First-principles data

With PET-MAD-S 1.6 (machine-learned potential), we obtain for W$_{6}$MoRh (space group #65) (remark: without LO-TO splitting) a top zone-centre optical mode of 230 cm^-1.
With PBEsol, we obtain for B$_{4}$P$_{3}$As (space group #160) (remark: without LO-TO splitting) a top zone-centre optical mode of 800 cm^-1.
Calculations on CoGaSn (space group F-43m) with PBEsol (remark: without LO-TO splitting) yield a top zone-centre optical mode of 211 cm^-1.
With PET-MAD-S 1.6 (machine-learned potential), we obtain for TiAuZn2 (space group F-43m) (remark: without LO-TO splitting) a top zone-centre optical mode of 225 cm^-1.
With LDA, we obtain for PbGaAlS4 (space group P4/nbm) (remark: without LO-TO splitting) a top zone-centre optical mode of 474 cm^-1.
Calculations on KCaBiI$_{6}$ (space group #149) (+1.6% biaxial strain parallel to (0001), zero out-of-plane strain) with PBEsol (remark: without LO-TO splitting) yield a top zone-centre optical mode of 174 cm^-1.
With r2SCAN, we obtain for scheelite-type YVO$_{4}$ (space group #88) (remark: without LO-TO splitting) a top zone-centre optical mode of 847 cm^-1. As measured, YVO4 (I41/a) has a highest zone-centre phonon of 829.4 cm⁻¹ (Raman scattering).
With PET-OMat-S (machine-learned potential), we obtain for V4Mo3Cu (space group P4/mmm) (remark: without LO-TO splitting) a top zone-centre optical mode of 295 cm^-1.
Calculations on AgCdCO$_{3}$H (space group #187) with PBEsol (remark: without LO-TO splitting) yield a top zone-centre optical mode of 1717 cm^-1.
Calculations on MgMn$_{2}$V$_{2}$O$_{8}$ (space group #38) with r2SCAN+U (remark: without LO-TO splitting) yield a top zone-centre optical mode of 933 cm^-1.
With r2SCAN, we obtain for Zn2Cd2SeTe3 (space group C2) (remark: without LO-TO splitting) a top zone-centre optical mode of 196 cm^-1.
With r2SCAN, we obtain for SrV2TeO8 (space group C2/m) (remark: has imaginary modes; without LO-TO splitting) a top zone-centre optical mode of 966 cm^-1.
Calculations on K8SnSb4 (space group Fd-3m) with r2SCAN+rVV10 (remark: without LO-TO splitting) yield a top zone-centre optical mode of 166 cm^-1.
With r2SCAN, we obtain for InHf$_{3}$F$_{15}$ (space group #167) (remark: without LO-TO splitting) a top zone-centre optical mode of 644 cm^-1.
With r2SCAN, we obtain for AuCuAl$_{2}$Se$_{4}$ (space group #82) (shear strain of +2.25% between the [100] and [001] directions) (remark: without LO-TO splitting) a top zone-centre optical mode of 366 cm^-1.
Calculations on Mg3ZnO4 (space group Pmmm) (-1% biaxial strain in the (100) plane) with PBEsol (remark: without LO-TO splitting) yield a top zone-centre optical mode of 571 cm^-1.